3C-carborundum (space group F4̄3m), +4.5% biaxial strain in the (110) plane, other dimensions held; GGA-PBEsol; calculated band gap: 1.02 eV [measured: unstrained SiC (3C, F-43m): band gap 2.4 eV (300 K)]
manganese(IV) oxide (space group R3̄m); r2SCAN+U; density: 4.37 g/cm³; energy above competing phases: 52 meV/atom [measured: MnO2 (pyrolusite (beta, rutile type), P42/mnm): density 5 g/cm³ (approximate value)]
MgCNi₃ (space group Pm3̄m), -3.6% biaxial strain in the (001) plane, other dimensions held; GGA-PBEsol; density of states within about 0.2 eV of the Fermi level: 0.817 states/eV per atom; Drude plasma energy (mean over directions): 3.568 eV; Drude plasma energy (in the basal plane): 3.582 eV; Drude plasma energy (along c): 3.541 eV; resistivity times mean free path, ρλ (mean over directions): 10.25 10⁻¹⁶ Ω m²; resistivity times mean free path, ρλ (in the basal plane): 10.37 10⁻¹⁶ Ω m² [measured: unstrained MgCNi3 (Pm-3m): plasma energy 2.11 eV (polycrystal, 300 K, Drude-Lorentz fit to infrared conductivity)]
KNbO₂F₂ (space group Cmc2₁); r2SCAN+rVV10; density: 3.76 g/cm³; energy above competing phases: 6 meV/atom; cohesive energy: 5.68 eV/atom
4H-plumbous iodide; r²SCAN; electronic permittivity by r2SCAN: 5.60 [measured: PbI2 (2H, P-3m1): electronic permittivity 5.9 (along c)]
PtPdSe₂S₂, two-dimensional (2D) nanosheet; r²SCAN; calculated band gap: 1.48 eV
Ta2Te3 (space group C2/m); rev-vdW-DF2; magnetic moment: 0.00 μB/atom
LiErTe₂ (space group R3̄m); optB86b-vdW; formation energy: -1.31 eV/atom
PbBrCl (space group P3m1); rev-vdW-DF2; volume: 33.2 Å³/atom
LiMgTi₄Pd₄ (space group P4/mmm); r²SCAN; bulk modulus: 122 GPa
Hg₄B₆O₁₃ (space group I4̄3m); r²SCAN; density: 7.26 g/cm³; energy above competing phases: 71 meV/atom; cohesive energy: 5.07 eV/atom
lutecium (space group P6₃/mmc), +3% biaxial strain in the (0001) plane, other dimensions held; r²SCAN (remark: without LO-TO splitting); highest zone-center phonon: 125 cm-1